Values from experiment

RuS2 (laurite, Pa-3, 12 atoms per cell) | measured | volume of the conventional unit cell 176.6 Å³
C4SeO2 (Pnnm, Z = 4, diffraction) | measured | volume of the conventional unit cell 431 Å³
BaPt2 (Fd-3m, Z = 8, powder) | measured | volume of the conventional unit cell 496.8 Å³
Lu5Te2Au2 (Cmce, 36 atoms per cell, 293 K, diffraction) | measured | volume of the conventional unit cell 904.7 Å³
TlMnCl3 (Pm-3m, 5 atoms per cell, X-ray powder photographs) | measured | volume of the conventional unit cell 126.9 Å³
FeCu2SnS4 (I-42m, 16 atoms per cell, diffraction) | measured | volume of the conventional unit cell 318.5 Å³
Ca (bcc, Im-3m, 2 atoms per cell, phase stable above 464 C) | measured | volume of the conventional unit cell 89.31 Å³
RbNiF3 (P63/mmc, 30 atoms per cell, diffraction) | measured | volume of the conventional unit cell 423.1 Å³
CeN (NaCl type, Fm-3m, Z = 4) | measured | volume of the conventional unit cell 126.5 Å³
C6H11O6N3 (P-1, Z = 2, 173 K, diffraction) | measured | volume of the conventional unit cell 484.7 Å³
SrF2 (C1 (fluorite or antifluorite type), Fm-3m, Z = 4) | measured | volume of the conventional unit cell 193.3 Å³
FeO (R-3m, hexagonal axes, 6 atoms per cell, 10 K, diffraction) | measured | volume of the conventional unit cell 60.31 Å³
Ba3Nb2ZnO9 (P-3m1, 15 atoms per cell, polycrystal, powder X-ray diffraction) | measured | volume of the conventional unit cell 205.5 Å³
Ge3Os2 (Pbcn, 40 atoms per cell, diffraction) | measured | volume of the conventional unit cell 598.5 Å³
TiO (NaCl type, Fm-3m, 8 atoms per cell, varies with oxygen content) | measured | volume of the conventional unit cell 73.03 Å³
Li2P12Pb9O40 (P-1, Z = 1, 296 K, diffraction) | measured | volume of the conventional unit cell 865.2 Å³
LiCeGe2 (Pnma, 16 atoms per cell, 200 K, diffraction) | measured | volume of the conventional unit cell 334 Å³
SrTiO3 (I4/mcm, Z = 4, diffraction) | measured | volume of the conventional unit cell 236.8 Å³
Tc (hexagonal, P63/mmc, 2 atoms per cell, X-ray diffraction) | measured | volume of the conventional unit cell 28.59 Å³
Mg2Zn11 (cubic Mg2Zn11 type (cP39), Pm-3, 39 atoms per cell, crystal structure determination quoted from the literature) | measured | volume of the conventional unit cell 625.5 Å³
Co (α (fcc), Fm-3m, 4 atoms per cell, above 422 °C) | measured | volume of the conventional unit cell 44.54 Å³
Eu3B6Rh8 (Fmmm, 68 atoms per cell, diffraction) | measured | volume of the conventional unit cell 932.3 Å³
BaYFe2O5 (Pmma, 18 atoms per cell, diffraction) | measured | volume of the conventional unit cell 233.3 Å³
Sr(MnSb)2 (P-3m1, 5 atoms per cell, single crystal, 120 K, single-crystal XRD) | measured | volume of the conventional unit cell 140.4 Å³
CaAl9Ni (P63/mmc, Z = 2, diffraction) | measured | volume of the conventional unit cell 397.5 Å³
LuC2 (I4/mmm, 6 atoms per cell, diffraction) | measured | volume of the conventional unit cell 75.71 Å³
DyMg3 (BiF3 type, Fm-3m, 16 atoms per cell, X-ray diffraction) | measured | volume of the conventional unit cell 383.8 Å³
Na2UF6 (P3, 18 atoms per cell, diffraction) | measured | volume of the conventional unit cell 234.2 Å³
ZrSbRh (F-43m, Z = 4) | measured | volume of the conventional unit cell 245.4 Å³
Sr2InF7 (P21/c, 40 atoms per cell, diffraction) | measured | volume of the conventional unit cell 552.4 Å³
Ba3Si4 (P42/mnm, Z = 4) | measured | volume of the conventional unit cell 859.6 Å³
FeLu2S4 (spinel, Fd-3m, 56 atoms per cell) | measured | volume of the conventional unit cell 1263 Å³